compound & symmetry & case & method & result & experimental value \\
\hline
Na$_{2}$LaCeSe$_{4}$ & P2/m & - & r2SCAN+rVV10 & electron effective mass m* 7.20 mₑ & - \\
C$_{18}$H$_{20}$Au$_{2}$N$_{8}$ & P$\bar{1}$ & - & r2SCAN+rVV10 & volume per atom 9.8 Å3/atom & volume = 10.69 Å³/atom (173 K, diffraction) \\
Cd$_{2}$SeS & P$\bar{4}$m2 & Fe$_\text{Cd}$ center & r2SCAN+rVV10 with HSE06 band edges & (+/0) thermodynamic transition level above the valence band edge 0.94 eV; (+/0) thermodynamic transition level below the conduction band edge 0.82 eV & - \\
Ca$_{5}$P$_{3}$O$_{12}$F(11$\bar{2}$0)/Ge(111) stack & - & - & r2SCAN+rVV10 & ideal work of separation 0.767 J m⁻²; shortest interatomic distance across the interface 1.89 Å; interfacial dipole -1.67 eV & - \\